First-principles data

## RbAs₄O₆Br [P6/mmm]
vdW-DF3-opt2 results
mean atomic volume: 18 Å³ per atom

## rutile RuO₂, (001) biaxial strain, ε = +2%
GFN1-xTB (tight binding) results
mean atomic volume: 11 Å³ per atom
expt.: unstrained RuO2 (P42/mnm): volume = 10.45 Å³/atom (diffraction)

## gate stack of HfN, 1.8 nm of HfO₂ and 0.5 nm of interfacial SiO₂ with 1 strontium atom(s) incorporated in the cap plane and 3 nitrogen atom(s) in the oxygen plane
LDA results
threshold voltage: 0.723 V
decimal logarithm of the gate-oxide leakage current density: -5.54 A/cm²
Φm,eff: 4.92 eV
work of separation: 7.07 J/m2

## SrCa₂C₃S [P2₁]
r²SCAN, an upper bound results
stabilisation energy of the polar phase relative to the non-polar reference: 2.7 meV/atom
barrier height ΔE for switching the polarization from +P to −P: 2.7 meV/atom

## PbP [Pmma]
DFT (r2SCAN) results
calculated energy gap: 0.0 eV

## ZrSnS4, sheet, +1% biaxial strain in its plane
HSE06@PBE results
CBM depth below vacuum: 6.0 eV

## Sr3Be2P2F4 [I4/mmm], temperature: 300
Boltzmann equation in PBEsol results
PBEsol-BTE ⟨κ_lat⟩ at room temperature: 7.10 W/mK

## Sn(SO4)Br2 [P-1]
r²SCAN+rVV10 results
enthalpy of formation: -1.3 eV/atom

## MgSiF6 [P42nm]
DFT (r2SCAN) results
density ρ: 3.16 g cm⁻³
formation energy with respect to competing phases: 38 meV/atom
atomization energy per atom: 5.03 eV/atom

## NiAs-type VP
DFT (PBE) results
mean atomic volume: 13 Å³ per atom
expt.: volume = 13.62 Å³/atom (diffraction)

## NiCuAl₂ [P4/mmm]
r²SCAN, from the optical spectrum results
plasma frequency of the Drude term: 6.95 eV

## SrAu₂ [Imma], ISPIN = 1
DFT (PBE) results
enthalpy of formation: -0.7 eV/atom

## cubic perovskite LiBaF₃
DD-r²SCANH with spin-orbit coupling results
DD-r2SCANH minimum direct gap minus fundamental gap: 0.00 eV

## Ag2HgI4 [I-4]
r²SCAN+D4 results
enthalpy of formation: -0.3 eV/atom

## Hg₂SSe [P3m1]
DFT (LDA) results
lowest Γ-point phonon frequency excluding acoustic modes (imaginary reported as negative): 21.20 cm-1

## Tc4O11F6 [P-1]
hybrid DFT (HSE06) results
calculated smallest valence-to-conduction band separation at the same k-point: 3.14 eV

## MnPd₂F₆ [P4₂/mnm]
r²SCAN+U results
formation energy with respect to competing phases: 11 meV/atom

## SrZnSn [P6₃/mmc]
r²SCAN+rVV10 results
magnetic moment per atom: 0.0 μB per atom

## Na₂MoO₄ [Cmcm]
DFT (r2SCAN) results
electron self-trapping energy: 1.13 eV
depth of the electron polaron state below the conduction band minimum: 2.50 eV
depth of the small electron polaron state localised on molybdenum: 2.50 eV

## Li2PdO2 [Immm], -1.5% uniaxial strain along [010]
PBE0@PBE results
calculated energy gap: 3.8 eV

## Tl₂Cu₉Se₆ [P2₁/m]
DFT (r2SCAN) results
mean atomic volume: 20 Å³ per atom

## Ni₄BP [P4/mmm]
DFT (r2SCAN) results
density ρ: 7.29 g cm⁻³
formation energy with respect to competing phases: 58 meV/atom
atomization energy per atom: 5.07 eV/atom
density of states at the Fermi level: 0.49 per eV per atom

## Ca₃CdS₄ [C2/m], neutral vacant cadmium site, Cd-rich growth conditions
r²SCAN+rVV10 results
formation energy E_f: 4.7 eV

## CdSe [P6₃/mmc]
DFT (r2SCAN) results
mean atomic volume: 23 Å³ per atom
expt.: CdSe (P63mc): volume = 28.05 Å³/atom (diffraction)

## Li [Im-3m], -0.8% biaxial strain in the (001) plane
DFT (LDA) results
calculated energy gap: 0.0 eV
expt.: unstrained Li (bcc, Im-3m): band gap = 0 eV (a metal, no gap)

## HfTiC₂ [I4₁/amd]
PET-OMAD-S (machine-learned potential) results
mean atomic volume: 11 Å³ per atom

## Zn₂HfTiO₆ [C2/m]
DFT (PBE) results
density ρ: 5.905 g cm⁻³
mean nearest-neighbour distance: 1.959 Å
unit cell dimension a: 12.66 Å
b lattice parameter: 3.160 Å
lattice parameter c: 6.707 Å
lattice parameter β (conventional cell): 108.2 °

## ZnInAsTe [Pmn2₁]
r²SCAN+rVV10 results
enthalpy of formation: -0.4 eV/atom

## GdRh3Si2 [P6/mmm]
DFT (r2SCAN) results
density ρ: 9.04 g cm⁻³
formation energy with respect to competing phases: 48 meV/atom
atomization energy per atom: 6.01 eV/atom
density of states at the Fermi level: 0.24 per eV per atom

## LiLa2ScS5 [Cmc21]
DFT (PBE) results
magnetic moment per atom: 0.0 μB per atom

## NbSe₂, freestanding sheet
PBE+D3(BJ) results
density of states within about 0.2 eV of the Fermi energy: 0.887 states/eV per atom

## ScP2S4I [P4/mmm]
PET-MAD-S 1.6 (machine-learned potential) results
lowest Γ-point phonon frequency excluding acoustic modes (imaginary reported as negative): -168.9 cm-1